First-principles data

| formula | space group | system | method | remark | result | measured |
|---|---|---|---|---|---|---|
| rock salt magnesium sulfide | Fm-3m, #225 | substitutional O on the S site, in the growth that favours it most | r²SCAN with HSE06 band edges | - | defect formation energy ΔH_D,q (q = +2, E_F = E_V) 1.42 eV; defect formation energy ΔH_D,q (q = +1, E_F = E_V) 1.39 eV; defect formation energy ΔH_D,q (q = 0, E_F = E_V) 1.46 eV; defect formation energy ΔH_D,q (q = -1, E_F = E_V) 5.66 eV; defect formation energy ΔH_D,q (q = -2, E_F = E_V) 9.88 eV | - |
| ScNi2In2 | P4/nmm, #129 | - | r2SCAN | - | λ at the reflectance dip 410 nm; reflectance at the dip minimum 51 % | - |
| CeBN2 | P-1, #2 | - | r2SCAN | - | number of electrons in occupied 5d states per Ce atom 1.3; occupied Ce 5d band centre relative to the VBM -4.54 eV; number of electrons in occupied 4f states per Ce atom 1.2; occupied Ce 4f band centre relative to the VBM -0.66 eV; number of electrons in occupied 2p states per B atom 1.2; occupied B 2p band centre relative to the VBM -6.29 eV | - |
| CuIn5 | I4/mcm, #140 | substitutional Fe on the Cu site, 1 in 4 | HSEsol | doubtful | DOS near E_F (about ±0.4 eV) 0.287 states/eV per atom | - |
| Cr2C | R-3m | - | r2SCAN | - | lattice parameter a 2.775 Å; lattice parameter c 13.02 Å | - |
| ordered Sn0.25Ge0.5Si0.25 | I-42d, #122 | - | r2SCAN | signs depend on the cell's orientation | clamped-ion electro-optic coefficient r63 -0.57 pm/V; clamped-ion electro-optic coefficient r41 -0.58 pm/V | - |
| MgAg2GeSe4 | I-4 | Zn substituting for Ag (site 2 of 2), 1 in 8 | r2SCAN | - | calculated largest gap near E_F 0.638 eV; calculated highest occupied to lowest unoccupied eigenvalue gap 0.000 eV | - |
| ScNi3B2 | P6/mmm | - | vdW-DF2 | - | formation energy -0.40 eV/atom | - |
| SrZr(PO4)2 | P-1, #2 | Sr-site vacancy | HSE06 | - | transition level ε(0/2-) measured from the VBM 1.41 eV; transition level ε(0/2-) measured down from the CBM 4.68 eV | - |
| ordered Mg0.5Cd0.5Te | R3m, #160 | substitutional Ag on the Mg site (site 1 of 2), 1 in 8 | LDA | doubtful | total magnetic moment per cell 0.001 Bohr magnetons; largest atomic spin magnetic moment 0.000 Bohr magnetons | - |
| Ba2SiSe4 | P21/m | - | r²SCAN+rVV10 | without LO-TO splitting | top zone-centre optical mode 434 cm⁻¹ | - |
| C20H24Cl2N8Ru | I4, #79 | - | r²SCAN+rVV10 shifted to the HSE06 gap | - | RI (long-wavelength limit) 1.88; clamped-ion dielectric permittivity ε(∞) 3.52; n(589 nm) 2.00; long-wavelength Δn 0.216; birefringence Δn at 589 nm 0.346; Abbe number 5.6 | - |
| InGa2Sb3 | Cc, #9 | Sb-on-Ga antisite, site 4a at 0.0 0.42 -0.0 | r²SCAN+rVV10 with HSE06 band edges | - | emission FWHM at room temperature for hole capture in charge state +1 0.17 eV | - |
| P3221 SiO2(10-10) on F-43m SiC(110) | - | - | r²SCAN+rVV10 | - | shortest interfacial contact distance 1.51 Å | - |
| Ba3WP4 | Pbca, #61 | - | r²SCAN+rVV10 | - | volume per atom 32.0 Å³ per atom | - |
| Ag(BF4)F | P4/n, #85 | - | r2SCAN | - | volume per atom 12.6 Å³ per atom | volume 12.86 Å³/atom (diffraction) |